compound & space group & method & result & measured \\
\hline
Au4Ag2Ra & No. 58 & PET-MAD, harmonic, on a structure that the potential relaxed and DFT didn't & lowest Γ-point optical phonon frequency from a machine-learned potential (negative if imaginary) 31 cm⁻¹; MLIP highest zone-center phonon frequency without the non-analytical correction 146 cm⁻¹; lowest phonon frequency at cell-doubling wavevectors from a machine-learning potential (negative if imaginary) 14 cm⁻¹; largest imaginary phonon frequency from a machine-learning potential (given as negative, 0 if none) 0 cm⁻¹; maximum phonon frequency (machine-learning potential) 150 cm⁻¹; average vibrational frequency calculated with a machine-learned force field 77 cm⁻¹ & - \\
NbBiO4 & No. 13 & a learned potential, harmonic, on a structure that the potential relaxed and DFT didn't & lowest Γ-point optical phonon frequency from a machine-learned potential (negative if imaginary) 55 cm⁻¹; MLIP highest zone-center phonon frequency without the non-analytical correction 750 cm⁻¹; lowest phonon frequency at cell-doubling wavevectors from a machine-learning potential (negative if imaginary) 25 cm⁻¹; maximum phonon frequency (machine-learning potential) 833 cm⁻¹ & NbBiO4 (Pnna): highest zone-centre phonon 894 cm⁻¹ (powder, Raman scattering at room temperature) \\